Experimental results

| compound | value [kJ/mol], measured |
|---|---|
| Al2O3 (R-3c, powder): Enthalpy of segregation of dilute Y from the bulk of alpha-Al2O3 to its free surface, per mole of Y: the least negative end of an estimated range of -23 to -43 kJ/mol (negative means that Y has a lower enthalpy at the surface than in the bulk) | -23 |
| AlNi3 (Pm-3m, polycrystal, 1522 K): Partial molar enthalpy of mixing of Ni in slightly Al-poor Ni3Al with 2.0 at.% Pt replacing Ni (Ni-24.3Al-2.0Pt), at 1522 K, per mole of Ni relative to pure solid Ni; positive is endothermic | 7.1 |
| Si3N4 (P31c, powder, 298.15 K): Enthalpy of the transition from alpha-Si3N4 (P31c) to beta-Si3N4 (P63/m) at 298.15 K, H(beta) minus H(alpha), per mole of Si3N4; positive means beta lies higher. The uncertainty is ±4 kJ/mol, so it is zero within error | 1 |
| BaTiO3 (P4mm): Interaction parameter of the enthalpy of mixing of BaTiO3 with SrTiO3 in (Ba,Sr)TiO3 solid solutions, 8.5 ± 3.8 kJ/mol; positive means that mixing is endothermic | 8.5 |
| Fe (Fm-3m): Partial excess Gibbs energy of Pt at infinite dilution in fcc Fe (Fe-rich Margules parameter W_PtFe), per mole of Pt, relative to the pure fcc metals; negative means mixing is favoured. From Kessel's 2001 fit to Fe activities measured at 1200-1400 degC, uncertainty 24 kJ/mol; a free energy, not an enthalpy | -90.8 |